Computed values

Experimentally, Pt3Co (Pm-3m) has a C44 of 102 GPa (L12 ordered (Cu3Au type), single crystal, 300 K, inelastic neutron scattering). Within r²SCAN+D3, Pt₃Co [Pm-3m, cubic] is found to have an elastic stiffness c33 of 355 GPa, an elastic stiffness c44 of 126 GPa and an elastic stiffness c66 of 126 GPa.